Calculations on rock-salt CaO [Fm-3m] with r2SCAN meta-GGA yield a temperature derivative of the energy gap at 300 K of -0.26 meV/K, an energy gap shift due to zero-point motion of -373 meV, a band gap renormalization at 300 K of -398 meV, a temperature-induced bandgap shift from 0 K to 300 K of -25 meV and an average electronic dielectric constant of 3.50. Experimentally, it has an electronic permittivity of 3.27.